Calculated properties

AgCuI<sub>2</sub> (P-4m2, No. 115)
functional: r2SCAN+D4
density: 5.76 g/cm³
energy above competing phases: 26 meV/atom

Sc2InGaO6 (R3)
functional: TPSS
electron effective mass: 0.37 electron masses

NaAl(CN<sub>2</sub>)<sub>2</sub> (C2/m, No. 12)
functional: r2SCAN+rVV10
density: 2.46 g/cm³
cohesive energy: 5.54 eV/atom

EuFe<sub>2</sub>As<sub>2</sub> (I4/mmm, No. 139)
functional: PBE
magnetic moment: 1.37 μB per atom
lab value: EuFe2As2 (Fmmm): saturation moment per atom 1.4 μB (in a saturating field, along c, 2 K, SQUID magnetometry)

NaH (Fm-3m), -2.25% biaxial strain in the (001) plane
functional: PBE
calculated smallest direct gap: 4.485 eV

WTaCSi (P3m1, No. 156), in the WMoCSi lattice
functional: WC
density of states within about 0.2 eV of the Fermi level: 0.627 states/eV per atom
mean Fermi velocity: 2.920 10⁵ m/s

MgAl<sub>2</sub>GeN<sub>4</sub> (I-4, No. 82)
functional: PET-OMAD-S (machine-learned potential)
remark: without LO-TO splitting
highest zone-center phonon: 704 cm⁻¹

CaCoO<sub>2</sub> (R-3m, No. 166)
functional: r2SCAN+U
volume: 11.5 Å³ per atom

VCo<sub>5</sub>PdPt (Amm2, No. 38)
functional: r2SCAN
formation energy: -0.12 eV per atom

Zr<sub>2</sub>CuAl (Fm-3m, No. 225)
functional: PBE
magnetic moment: 0.00 μB per atom

Tl<sub>3</sub>SbTe<sub>3</sub> (P1, No. 1)
functional: r2SCAN+rVV10
formation energy: -0.25 eV per atom

Ag<sub>3</sub>CuS<sub>2</sub> (Pmmn, No. 59)
functional: HSE06
calculated least direct gap: 1.11 eV
lab value: Ag3CuS2 (I41/amd): optical gap 1.05 eV (at room temperature, by diffuse reflectance, on a powder)

CsIn (Fd-3m, No. 227)
functional: PBEsol
Poisson's ratio (Hill average): 0.236
longitudinal speed of sound in a polycrystal: 2.347 km/s
transverse speed of sound in a polycrystal: 1.380 km/s
elastic Debye temperature: 136.8 K

Hf2N2Se (Immm)
functional: HSE06
calculated band gap: 2.96 eV

MgScGaO<sub>4</sub> (R3m, No. 160), (0001) in-plane biaxial strain of +0.8%
functional: LDA
hole mass (harmonic mean over directions): 1.425 m_e

Cd7Te6I2 (P-4m2), start: r²SCAN
functional: G₀W₀@r2SCAN
least direct gap by G0W0 from r2SCAN: 2.09 eV
excess of the least direct gap over the band gap by G0W0 from r2SCAN: 0.00 eV